Experiment gives LiV3Te2O12 (P-1, 36 atoms per cell, 120 K, diffraction) a unit cell volume of 461.8 Å³.

Experiments find that BaNd2PtO5 (P-4b2, 18 atoms per cell, diffraction) has a unit cell volume of 269.9 Å³.

Experiment gives RuTe2 (pyrite type (C2), Pa-3, 12 atoms per cell) a unit cell volume of 258.8 Å³.

Experiment gives H16C6Br2N2O (Pca21, Z = 4, 150 K, diffraction) a unit cell volume of 1018 Å³.

Experiment gives AsSOF9 (Pnma, 48 atoms per cell, diffraction) a unit cell volume of 679 Å³.

Experiment gives SrFe12O19 (M-type hexaferrite, P63/mmc, Z = 2, powder, XRD Rietveld refinement) a unit cell volume of 690.1 Å³.

Experiments find that CuO (C2/c, Z = 4, diffraction) has a unit cell volume of 80.91 Å³.

Experiments find that Cu2HgGeS4 (I-42m, 16 atoms per cell, powder X-ray diffraction) has a unit cell volume of 316.2 Å³.

Experiment gives Dy2CuTe2S2O14 (P-1, Z = 1, 100 K, diffraction) a unit cell volume of 279.7 Å³.

Experiment gives KCa9MnP7O28 (R3c, hexagonal axes, 276 atoms per cell, diffraction) a unit cell volume of 3479 Å³.

Experiments find that RhSb3 (skutterudite, Im-3, 32 atoms per cell, X-ray diffraction) has a unit cell volume of 783.8 Å³.

Experiments find that SnO (tetragonal PbO (B10) type, P4/nmm, Z = 2) has a unit cell volume of 69.83 Å³.